r²SCAN+rVV10 run on ScPaSe₄ (C2/m) finished: mean atomic volume = 28 Å³ per atom
PET-OMat-S (machine-learned potential) run on Sb₃TeS (P2/m), 1/1 superlattice finished: mean atomic volume = 29 Å³ per atom
r2SCAN run on BaNiAs2 (Fmm2) finished: mean atomic volume = 24 Å³ per atom
r2SCAN run on CaGe₂As₂ (P1̄) finished: mean atomic volume = 25 Å³ per atom
r2SCAN run on Sc4Co2Pt (R-3m) finished: mean atomic volume = 18 Å³ per atom
HSE06 run on CuFeSe2 (P-42m) finished: mean atomic volume = 23 Å³ per atom [measured: CuFeSe2 (P-42c): volume = 21.12 Å³/atom (diffraction)]
r2SCAN run on Ca₂LaYS₄ (P2/m) finished: mean atomic volume = 23 Å³ per atom
HSE06 run on WOsGe (F4̄3m) finished: mean atomic volume = 17 Å³ per atom
r2SCAN run on WNi₂Rh (I4̄m2) finished: mean atomic volume = 12 Å³ per atom
r²SCAN+rVV10 run on Zn₂(CO₃)S (Pna2₁) finished: mean atomic volume = 13 Å³ per atom
r2SCAN run on LiSr₂AgO₄ (P4/mmm) finished: mean atomic volume = 14 Å³ per atom
SOGGA run on rock salt InN finished: mean atomic volume = 12 Å³ per atom [measured: InN (P63mc): volume = 15.39 Å³/atom (diffraction)]
r2SCAN run on RbAuO2 (Cmcm) finished: mean atomic volume = 22 Å³ per atom [measured: volume = 20.89 Å³/atom (diffraction)]
MACE-MPA-0 (machine-learned potential) run on ordered PbGe₀.₅Sn₀.₅ (Pmm2), P = 3 GPa finished: mean atomic volume = 33 Å³ per atom
r²SCAN+rVV10 run on SrPtBi3 (Pmn21) finished: mean atomic volume = 30 Å³ per atom
r2SCAN run on RbK₂CrH₆ (Fm3̄m) finished: mean atomic volume = 16 Å³ per atom
r²SCAN+rVV10 run on CsHg₂Br₄ (P1) finished: mean atomic volume = 37 Å³ per atom
r2SCAN run on Ca2ZnSn (P21/m) finished: mean atomic volume = 28 Å³ per atom
r2SCAN run on RbZn₄SbTe₃O₁₆ (P2/m) finished: mean atomic volume = 14 Å³ per atom
PET-OMat-S (machine-learned potential) run on Ga2AlAsSb2 (P3m1), +1.5% uniaxial strain along [0001] finished: mean atomic volume = 28 Å³ per atom
r2SCAN run on Sr5IrAu (C2/c) finished: mean atomic volume = 43 Å³ per atom
MACE-MPA-0 (machine-learned potential) run on GdLaO₃ (P6₃/mmc) finished: mean atomic volume = 18 Å³ per atom
r2SCAN run on NaCl-type AlAs finished: mean atomic volume = 18 Å³ per atom [measured: AlAs (F-43m): volume = 22.67 Å³/atom (diffraction)]
r2SCAN run on Ca₂MnO₃ (P3̄m1) finished: mean atomic volume = 13 Å³ per atom